First-principles data

* BiGa2AlN4 (I-4): hybrid DFT (HSE06) calculated band gap 1.0 eV
* CaHfGe2S6 (R3): hybrid DFT (HSE06) calculated band gap 2.3 eV
* InS (Cmce): r²SCAN+rVV10 calculated band gap 0.8 eV [measured: InS (β, orthorhombic, Pnnm): band gap 2.07 eV (indirect)]
* CsSrMnI6 (P1): hybrid DFT (HSE06) calculated band gap 2.0 eV
* PbCeBr6 (R-3): hybrid DFT (HSE06) calculated band gap 2.0 eV
* SrNiTeO6 (P312): DD-RSH-CAM with spin-orbit coupling calculated band gap 4.8 eV
* Rb2Li2SiO4 (P-1): DFT (r2SCAN) calculated band gap 4.8 eV
* SnP2S6 (R3): evGW0 calculated band gap 2.6 eV [measured: band gap 2.3 eV (layered rhombohedral R3, single crystal, UV-Vis-NIR transmission)]
* K3Mg2NpS6 (C2/m): hybrid DFT (HSE06) calculated band gap 1.9 eV
* Rb2PbS2 (Ibam): hybrid DFT (HSE06) calculated band gap 2.1 eV
* Hf4InGa (Cmmm), +2.4% uniaxial strain along [010]: DFT (LDA) calculated band gap 0.0 eV
* Rb2PdF3Br (Amm2): hybrid DFT (HSE06) calculated band gap 3.0 eV